Computed values

formula & symmetry & system & theory & result & observed \\
\hline
NiPtTe2 & P3m1 & - & r2SCAN+rVV10 & hull distance 119 meV atom⁻¹; atomisation energy per atom 4.21 eV atom⁻¹; total DOS at the Fermi energy 0.60 per eV per atom; γ_band 5.68 mJ/(mol K²); density 9.43 g/cm3; formation energy E_f calculated with spin–orbit coupling (SOC) -0.179 eV atom⁻¹ & - \\
YbGa2H2 & P-3m1, trigonal & - & r2SCAN meta-GGA & hull distance 17 meV atom⁻¹; atomisation energy per atom 2.92 eV atom⁻¹; total DOS at the Fermi energy 0.12 per eV per atom; γ_band 1.40 mJ/(mol K²); density 7.74 g/cm3; formation energy E_f calculated with spin–orbit coupling (SOC) -0.439 eV atom⁻¹ & - \\
MgCu3Au4 & Pmma, orthorhombic & - & r2SCAN meta-GGA & hull distance 32 meV atom⁻¹; atomisation energy per atom 3.58 eV atom⁻¹; total DOS at the Fermi energy 0.29 per eV per atom; γ_band 5.52 mJ/(mol K²); density 13.74 g/cm3; formation energy E_f calculated with spin–orbit coupling (SOC) -0.203 eV atom⁻¹ & - \\
Hf2Pd3Cu3 & R32, rhombohedral & - & r2SCAN meta-GGA & hull distance 50 meV atom⁻¹; atomisation energy per atom 5.09 eV atom⁻¹; total DOS at the Fermi energy 0.45 per eV per atom; γ_band 8.48 mJ/(mol K²); density 11.93 g/cm3; formation energy E_f calculated with spin–orbit coupling (SOC) -0.505 eV atom⁻¹ & - \\
Ti2Zr2BiSb & Cmcm, orthorhombic & - & PBEsol+DMFT & γ 20.808 mJ/(mol K²) & - \\
BaGaAlH2 & P3m1, trigonal & - & r2SCAN meta-GGA & hull distance 0.0 meV atom⁻¹; atomisation energy per atom 3.13 eV atom⁻¹; total DOS at the Fermi energy 0.04 per eV per atom; γ_band 0.55 mJ/(mol K²); density 4.36 g/cm3 & - \\
clausthalite (lead selenide) (PbSe) & - & - & r2SCAN+rVV10 & vib. entropy (50 K) 23.2 J/(mol K); vib. entropy (100 K) 50.0 J/(mol K); vib. entropy (200 K) 82.2 J/(mol K); vib. entropy (298 K) 101.6 J/(mol K); vib. entropy (600 K) 136.2 J/(mol K); vib. entropy (1000 K) 161.6 J/(mol K) & standard entropy 102.5 J/(mol K) (298.15 K, evaluated compilation) \\
YPd2Ga & P6_3/mmc, hexagonal & - & r2SCAN meta-GGA & hull distance 5 meV atom⁻¹; atomisation energy per atom 4.71 eV atom⁻¹; total DOS at the Fermi energy 0.53 per eV per atom; γ_band 5.00 mJ/(mol K²); density 8.29 g/cm3 & - \\
LaAu2In & Pmmn, orthorhombic & - & r2SCAN meta-GGA & hull distance 16 meV atom⁻¹; atomisation energy per atom 4.06 eV atom⁻¹; total DOS at the Fermi energy 0.50 per eV per atom; γ_band 4.72 mJ/(mol K²); density 11.42 g/cm3; formation energy E_f calculated with spin–orbit coupling (SOC) -0.771 eV atom⁻¹ & - \\
(11-20) Rh3Co4 surface & R-3m, rhombohedral & 3.9 Å thick layer & PBEsol+DMFT & γ 180.39 mJ/(mol K²) & - \\
Ti2AgAu3Ga2 & P4mm, tetragonal & - & PBEsol+DMFT & γ 24.960 mJ/(mol K²) & - \\
BiFe2PaO8 & I-4m2, tetragonal & - & r2SCAN+U & hull distance 158 meV atom⁻¹; total DOS at the Fermi energy 0.07 per eV per atom; γ_band 1.9 mJ/(mol K²); density 7.12 g/cm3; formation energy E_f calculated with spin–orbit coupling (SOC) -1.991 eV atom⁻¹ & - \\
Sc4RhZn3 & Pmmm & - & r2SCAN meta-GGA & hull distance 10 meV atom⁻¹; atomisation energy per atom 3.81 eV atom⁻¹; total DOS at the Fermi energy 0.68 per eV per atom; γ_band 12.80 mJ/(mol K²); density 5.53 g/cm3 & - \\
Zr2V3Rh & R-3m, rhombohedral & - & r2SCAN meta-GGA & hull distance 0.0 meV atom⁻¹; atomisation energy per atom 5.47 eV atom⁻¹; total DOS at the Fermi energy 0.48 per eV per atom; γ_band 6.84 mJ/(mol K²); density 7.36 g/cm3 & - \\
La6SbAs3Se2 & C2/m, monoclinic & - & r2SCAN+rVV10 & hull distance 8 meV atom⁻¹; atomisation energy per atom 5.53 eV atom⁻¹; total DOS at the Fermi energy 0.32 per eV per atom; γ_band 9.0 mJ/(mol K²); density 6.20 g/cm3; formation energy E_f calculated with spin–orbit coupling (SOC) -1.970 eV atom⁻¹ & - \\
Hf5BN4 & I4/m, tetragonal & - & r2SCAN meta-GGA & constant-volume heat capacity at 50 K 40 J/(mol K); constant-volume heat capacity at 100 K 95 J/(mol K); constant-volume heat capacity at 200 K 159 J/(mol K); constant-volume heat capacity at 298 K 196 J/(mol K); constant-volume heat capacity at 600 K 233 J/(mol K); constant-volume heat capacity at 1000 K 243 J/(mol K) & - \\
La2Ru2B2C & C2/m & - & r2SCAN meta-GGA & hull distance 52 meV atom⁻¹; atomisation energy per atom 6.24 eV atom⁻¹; total DOS at the Fermi energy 0.45 per eV per atom; γ_band 7.49 mJ/(mol K²); density 7.21 g/cm3 & - \\
HfNb3C2As2 & P3m1, trigonal & - & r2SCAN meta-GGA & hull distance 4 meV atom⁻¹; atomisation energy per atom 6.68 eV atom⁻¹; total DOS at the Fermi energy 0.24 per eV per atom; γ_band 4.56 mJ/(mol K²); density 8.93 g/cm3; formation energy E_f calculated with spin–orbit coupling (SOC) -0.856 eV atom⁻¹ & - \\
dicobalt nitride (Co2N) & Pnnm, orthorhombic & - & PBEsol+DMFT & γ 14.751 mJ/(mol K²) & - \\
Ba2CeScO6 & I4/m, tetragonal & - & r2SCAN meta-GGA & hull distance 72 meV atom⁻¹; atomisation energy per atom 6.13 eV atom⁻¹; total DOS at the Fermi energy 0.55 per eV per atom; γ_band 12.9 mJ/(mol K²); density 5.87 g/cm3 & - \\
Hf3Fe2Ga6 & Pmmn, orthorhombic & - & r2SCAN meta-GGA & hull distance 1 meV atom⁻¹; atomisation energy per atom 4.57 eV atom⁻¹; total DOS at the Fermi energy 0.35 per eV per atom; γ_band 9.2 mJ/(mol K²); density 10.06 g/cm3; formation energy E_f calculated with spin–orbit coupling (SOC) -0.436 eV atom⁻¹ & - \\
VMo & Fd-3m, cubic & - & PBEsol+DMFT & γ 4.482 mJ/(mol K²) & - \\
Ni3In7 with 6 of 14 In atoms replaced by Sn & - & - & r2SCAN meta-GGA & relative volume of formation -10.4 %; formation enthalpy ΔHf -0.152 eV/atom; energy with respect to the most stable combination of other phases 0.025 eV/atom & - \\
GaCm3Br3 & Pm-3m, cubic & - & r2SCAN+rVV10 & hull distance 50 meV atom⁻¹; atomisation energy per atom 4.16 eV atom⁻¹; total DOS at the Fermi energy 0.34 per eV per atom; γ_band 0.95 ×10⁻⁴ k_B/K per atom; density 8.57 g/cm3; net magnetic moment 0.00 μB per formula unit & - \\